Simulation summary

VCrCoIr [Pmmm] by DFT (r2SCAN) => Cr quadrupolar coupling constant C<sub>Q</sub> (absolute value) 7.88 MHz, highest pure quadrupole resonance frequency of chromium 4.48 MHz, electric field gradient (EFG) V<sub>zz</sub> at cobalt nuclei 4.56 ×10²¹ V/m², Co quadrupolar coupling constant C<sub>Q</sub> (absolute value) 46.3 MHz, highest pure quadrupole resonance frequency of cobalt 9.93 MHz
P-62m Yb3Si5(10-10) on Fm-3m KBr(100) by r2SCAN+rVV10 => d<sub>min</sub> (film–substrate) 2.96 Å, interfacial dipole shift 1.57 eV
V<sub>2</sub>Ru<sub>2</sub>Ga [Cmcm] by DFT (r2SCAN) => a-axis length 3.011 Å, b lattice parameter 21.20 Å, lattice constant c 4.183 Å, mass per unit volume 9.294 g/cc, average nearest-neighbor distance 2.556 Å, minimum interatomic distance 2.525 Å
MnRuPtZn [F-43m] by DFT (r2SCAN) => PDOS(E<sub>F</sub>) of manganese 3d orbitals per eV per atom of Mn 0.47, PDOS(E<sub>F</sub>) of ruthenium 4d orbitals per eV per atom of Ru 1.30, PDOS(E<sub>F</sub>) of platinum 5d orbitals per eV per atom of Pt 0.30, PDOS(E<sub>F</sub>) of zinc 3d orbitals per eV per atom of Zn 0.021
KCoO<sub>2</sub> [P4/nmm], (001) biaxial strain, ε = -1% by LDA+U (remark: not the ground state) => max. atomic spin moment m<sub>s</sub> 2.998 Bohr magnetons
Au<sub>4</sub>SnP<sub>10</sub> [R3m], negative charge carriers (e⁻) by r2SCAN+SOC (remark: The undoped crystal's own electrons and holes change the coefficient by 10 μV/K or more up to 10²⁰ per cm³ at 300 K, up to 10²⁰ at 600 K and up to 10²⁰ at 900 K, and the second set's often at heavier doping and lower temperature too. Those values hang on the overlap, and on giving electrons and holes the same relaxation time. r2SCAN can close a real gap. HSE06 gives these bands no gap) => maximum power factor per unit relaxation time (PF/τ) at 300 K 4.1 ×10¹⁰ W/(m K² s), maximum power factor per unit relaxation time (PF/τ) at 600 K 13 ×10¹⁰ W/(m K² s), maximum power factor per unit relaxation time (PF/τ) at 900 K 23 ×10¹⁰ W/(m K² s)
MgAl<sub>2</sub>VO<sub>6</sub> [P1] by r2SCAN+U => Curie point 5.8 K, mean-field ordering temperature 7.6 K, Weiss temperature 7.6 K, magnon band width 6.4 meV, spin-wave stiffness constant D 16 meV Å², exchange stiffness coefficient 0.07 pJ/m
Tm(SeO<sub>3</sub>)F [P2<sub>1</sub>/c] by DFT (r2SCAN) => m<sub>h</sub> at 12° to the (001) plane normal 1.4 m0, effective hole mass parallel to b 6.9 m0, hole effective mass m<sub>h</sub>* at 12° from [100] 10 m0
TlSbF6 [R-3] by PET-MAD-S 1.6 (machine-learned potential) => volume per atom 16.2 Å3/atom
Ti<sub>5</sub>NbC<sub>3</sub> [P31m] by DFT (PBEsol) => volume per atom 13.0 Å3/atom
NaZnSiO3(OH) [P212121], electrons by r2SCAN+SOC => maximum power factor per unit relaxation time (PF/τ) at 600 K 7.7 ×10¹⁰ W/(m K² s), maximum power factor per unit relaxation time (PF/τ) at 900 K 14 ×10¹⁰ W/(m K² s)
ErYCBr2 [P3m1] by r2SCAN+rVV10 shifted to the HSE06 gap => refractive index at 589 nm (E ⊥ c) 2.57, c-axis refractive index at 589 nm 2.63
Sr<sub>3</sub>Zn<sub>4</sub>Al<sub>2</sub> [C2/m] by DFT (r2SCAN) => ⟨q<sub>Bader</sub>⟩(Sr) 1.32 e, ⟨q<sub>Bader</sub>⟩(Zn) -1.01 e, ⟨q<sub>Bader</sub>⟩(Al) 0.03 e
ScIrPdAl [F-43m] by DFT (r2SCAN) => avg. Bader vol. (Sc) 9.3 Å³, avg. Bader vol. (Ir) 25.8 Å³, avg. Bader vol. (Pd) 19.6 Å³, avg. Bader vol. (Al) 7.0 Å³
2H-MoS2 [P63/mmc], S on Mo's site by r2SCAN+rVV10 with HSE06 band edges => number of singly occupied orbitals in the 0 charge state 0.00, number of singly occupied orbitals in the -1 charge state 1, number of singly occupied orbitals in the -2 charge state 0.00
Te2SeO7 [Pmn21] by r2SCAN+rVV10 => Pugh's ratio B/G 1.71, longitudinal sound velocity 3.55 km s⁻¹, shear wave velocity 2.04 km s⁻¹, Debye sound velocity v<sub>D</sub> 2.26 km s⁻¹, Debye temperature (Θ<sub>D</sub>) 273 K, minimum lattice thermal conductivity 0.70 W/m·K
BaSrAu<sub>10</sub> [Pmmm] by DFT (r2SCAN) => electric field gradient (EFG) V<sub>zz</sub> at barium nuclei 10.4 ×10²¹ V/m², Ba-site field-gradient asymmetry parameter 0.02, Ba quadrupolar coupling constant C<sub>Q</sub> (absolute value) 59.1 MHz, highest pure quadrupole resonance frequency of barium 29.6 MHz, electric field gradient (EFG) V<sub>zz</sub> at strontium nuclei 6.18 ×10²¹ V/m², Sr-site field-gradient asymmetry parameter 0.01
Sr<sub>2</sub>Ta<sub>2</sub>O<sub>7</sub> [Cmc2<sub>1</sub>] by DFT (r2SCAN) => volume per atom 14.1 Å3/atom [measured: volume 13.84 Å³/atom (diffraction)]
Si2STe3 [Cm] by r2SCAN+D3(BJ) => CBM effective mass 0.53 m0
ScHfMo<sub>4</sub> [F-43m], at 5 GPa by PET-OMat-S (machine-learned potential) (remark: without LO-TO splitting) => highest-frequency Γ mode without LO–TO splitting 342 cm⁻¹
Ti2TaO2N3 [Cmcm] by DD-r2SCANH with spin-orbit coupling => theoretical bandgap 2.21 eV
MoZr<sub>3</sub>STe<sub>7</sub> [P3m1] by hybrid DFT (HSE06) => N(E) within ~0.4 eV of E<sub>F</sub> 0.284 states/eV per atom
Tl3Nd2ErSe6 [C2/m] by r2SCAN+rVV10 => electron effective mass in a direction tilted 2 degrees from the a axis 0.52 m0, electron effective mass along the b axis 0.69 m0, electron effective mass at 2° from the normal to the ab plane 4.2 m0
Ca2Cd3ZnO6 [C2] by DFT (r2SCAN) (remark: doubtful) => hole effective mass (harmonic mean over directions) 2.186 m0